Formula	Symmetry	Case	Method	Remark	Result	expt.
RhCu2Al4	No. 65	neutral V_Al (12-fold site), 42-atom supercell, referenced to the pure elements	r²SCAN	doubtful	formation enthalpy 1.97 eV	-
FePdF6	No. 148	-	HSE	-	magnitude of the largest Fe magnetic moment within atomic spheres 4.05 Bohr magnetons; magnitude of the largest Pd magnetic moment within atomic spheres 0.60 Bohr magnetons	-
Ti3AgN	P63/mmc	-	MS2	-	volume per atom 14.1 Å³/atom	-
Mg2Ni3Al	P63/mmc	-	r²SCAN	-	reflectance dip wavelength 430 nm; R_min at the reflectivity dip 43 %	-
Ba3Sc2Ge4O14	No. 5	-	r²SCAN	-	second-order elastic constant C44 44.7 GPa; second-order elastic constant C55 50.6 GPa; second-order elastic constant C66 44.3 GPa; second-order elastic constant C15 -1.4 GPa; second-order elastic constant C25 -14.3 GPa; second-order elastic constant C35 -3.4 GPa	-
Co3Se4O10Cl2	No. 12	-	r²SCAN+U	-	Co-projected mean phonon frequency 183 cm⁻¹; Se-projected mean phonon frequency 246 cm⁻¹; Cl-projected mean phonon frequency 186 cm⁻¹; O-projected mean phonon frequency 420 cm⁻¹	-
HgPbSe	P3m1	on the lattice of HgSnSe	GGA-PBEsol	-	density of states N(E) averaged over approximately EF ± 0.2 eV 0.200 states/eV per atom; ⟨vF⟩ 7.382 10⁵ m/s; shear modulus (VRH average) 15.95 GPa; Hill-averaged Young's modulus 42.56 GPa; elastic stiffness coefficient c11 66.17 GPa; elastic stiffness coefficient c12 18.81 GPa	-
Hf3ZrN4(310) surface	No. 221	-	r²SCAN	-	E_surf 2.17 J/m^2	-
Sr4Cu2O7	No. 14	-	r²SCAN+U	-	E_f -2.22 eV per atom	-
MgAgAu2	No. 119	-	r²SCAN	-	modulus of rigidity 33.5 GPa; Young modulus 91.5 GPa; Poisson ratio 0.37; density 12.6 g/cm³; incompressibility K 114 GPa; elastic anisotropy (universal index) 0.91	-
massicot (plumbous oxide)	-	-	r²SCAN+rVV10	-	Kurtz–Perry effective second-harmonic generation coefficient dKP 0.00 pm/V; largest second-harmonic generation d coefficient for all-parallel polarisations 0.00 pm/V	-
PbMg3SeTe3	No. 25	-	GGA-PBEsol	-	theoretical band gap 1.24 eV	-
baddeleyite-type hafnium(IV) oxide	-	Sn_Hf–F_i center	HSE	Sn_Hf–F_i can rearrange into a lower defect	magnetic moment (q = 0) 1 Bohr magnetons; magnetic moment (q = -1) 0 Bohr magnetons; magnetic moment (q = -3) 0 Bohr magnetons	-
CaSn2GeTe4	No. 10	-	r²SCAN+rVV10	-	energy above the convex hull 60 meV per atom; atomization energy per atom 3.48 eV per atom; density 5.82 g/cm³; E_form (SOC) -0.569 eV per atom	-
Cs2Tl2Te2Se	No. 12	-	r²SCAN+rVV10	-	total DOS at the Fermi energy calculated with SOC 0.09 per eV per atom	-
BaCuCr2O8	No. 2	-	r²SCAN shifted to the HSE06 gap	-	energy at which direct absorption first reaches 1 per micrometre 3.24 eV; theoretical absorption edge offset above Eg 0.07 eV; energy at which direct absorption first reaches 10 per micrometre 4.31 eV; direct absorption coefficient at 589 nm 0.00 per μm; theoretical maximum power conversion efficiency of a 0.5 μm thick solar cell from direct absorption 1.8 %	-
BaRhV2O8	P-3	-	r²SCAN	-	valence-band hole effective mass within the ab plane 4.8 m_0	-
zinc-blende ZnSe	-	Se_Zn, in the growth limit that most favours this defect	r²SCAN with HSE06 band edges	-	defect formation energy E^f for a mid-gap Fermi level 1.79 eV	-
FrGdO2	P63/mmc	-	r²SCAN shifted to the HSE06 gap	-	long-wavelength refractive index 2.00; ion-clamped dielectric constant 4.01; index of refraction at 589 nm 2.05; zero-frequency electronic birefringence Δn(0) 0.073; optical birefringence at 589 nm 0.074; Abbe value 33	-
KAgNpBr6	No. 163	-	r²SCAN+U	-	Np spin moment magnitude (with SOC) 2.85 Bohr magnetons; net spin moment with SOC 2.88 μB per formula unit	-
C40H24S2	P-1	at 2 GPa	r²SCAN+D3(BJ)	-	volume per atom 9.0 Å³/atom	C40H24S2 (P-1) at ambient pressure: volume 10.57 Å³/atom (200 K, diffraction)
V3Al	No. 123	-	SOGGA	-	E_f -0.11 eV per atom	-
Ti(0001) on SiC(10−10) (4H structure)	-	-	r²SCAN+rVV10	this method failed its lab check	work of separation W_sep 4.34 J/m^2; W_adh (upper limit 2 × metal surface energy) 4.34 J/m^2; contact angle 37 deg	-
CaPaF6	No. 225	-	r²SCAN	-	E_f -4.13 eV per atom	-